* zinc oxide (ZnO), (10-10)-oriented surface, 5.6 Å film: PBE+U calculated smallest direct gap 1.836 eV; vs experiment: bulk ZnO (wurtzite, P63mc): band gap = 3.2 eV
* cadmium selenide (CdSe) (space group P63/mmc): HSEsol calculated smallest direct gap 0.706 eV; vs experiment: CdSe (P63mc): band gap = 1.74 eV (300 K)
* indium phosphide (InP), -1.5% biaxial strain in the (111) plane: GLLB-SC calculated smallest direct gap 1.530 eV; vs experiment: unstrained InP (zincblende, F-43m): band gap = 1.41 eV (0 K)
* monoclinic HfO2: HSE06@PBE calculated smallest direct gap 5.972 eV; vs experiment: smallest direct gap = 5.61 eV (monoclinic, powder, 300 K, diffuse reflectance)
* In3Ga2P3As2 (space group Imm2), (010) surface, 6.1 Å film: r2SCAN calculated smallest direct gap 0.928 eV
* rutile SnO2, -1% biaxial strain in the (001) plane: GW (G0W0 from PBE) calculated smallest direct gap 2.446 eV; vs experiment: unstrained SnO2 (rutile, P42/mnm): band gap = 3.8 eV (powder, UV-vis-NIR diffuse reflectance)
* beryllium zinc sulfide (BeZnS2) (space group R3m): PBEsol calculated smallest direct gap 3.203 eV
* yttrium scandium nitride (YScN2) (space group P3m1), on the lattice of YAlN2: HSE06 calculated smallest direct gap 4.110 eV
* zinc-blende ZnS (space group F-43m), -0.8% biaxial strain in the (001) plane: PBEsol calculated smallest direct gap 2.099 eV; vs experiment: unstrained ZnS (β, zincblende, F-43m): band gap = 3.84 eV
* antifluorite Na2Se (space group Fm-3m), +3% uniaxial strain along [001], other dimensions held: HSE06+D3(BJ) calculated smallest direct gap 2.916 eV
* stishovite (SiO2), +2% uniaxial strain along [100]: B3LYP calculated smallest direct gap 7.867 eV; vs experiment: unstrained SiO2 (P42/mnm): optical gap = 8.75 eV (single crystal, 290 K, optical absorption threshold)
* zinc-blende BeSe (space group F-43m), -1.5% biaxial strain in the (001) plane: HSE06@PBE calculated smallest direct gap 5.590 eV; vs experiment: unstrained BeSe (zincblende, F-43m): smallest direct gap = 5.5 eV (direct gap at zone centre)
* ordered Ge0.5Si0.5C (space group R3m), +1.6% biaxial strain in the (0001) plane: SCAN calculated smallest direct gap 2.336 eV
* NaCl-type BaTe, +2% biaxial strain in the (001) plane: PBEsol calculated smallest direct gap 1.833 eV
* gallium aluminum arsenide (GaAl2As3) (space group I-4m2): PBEsol calculated smallest direct gap 1.213 eV
* WS2 (space group P63/mmc): LDA calculated smallest direct gap 1.814 eV; vs experiment: smallest direct gap = 1.97 eV (roughly, as the A exciton's energy, at an unstated temperature, by spectroscopic ellipsometry, on exfoliated multilayer flakes)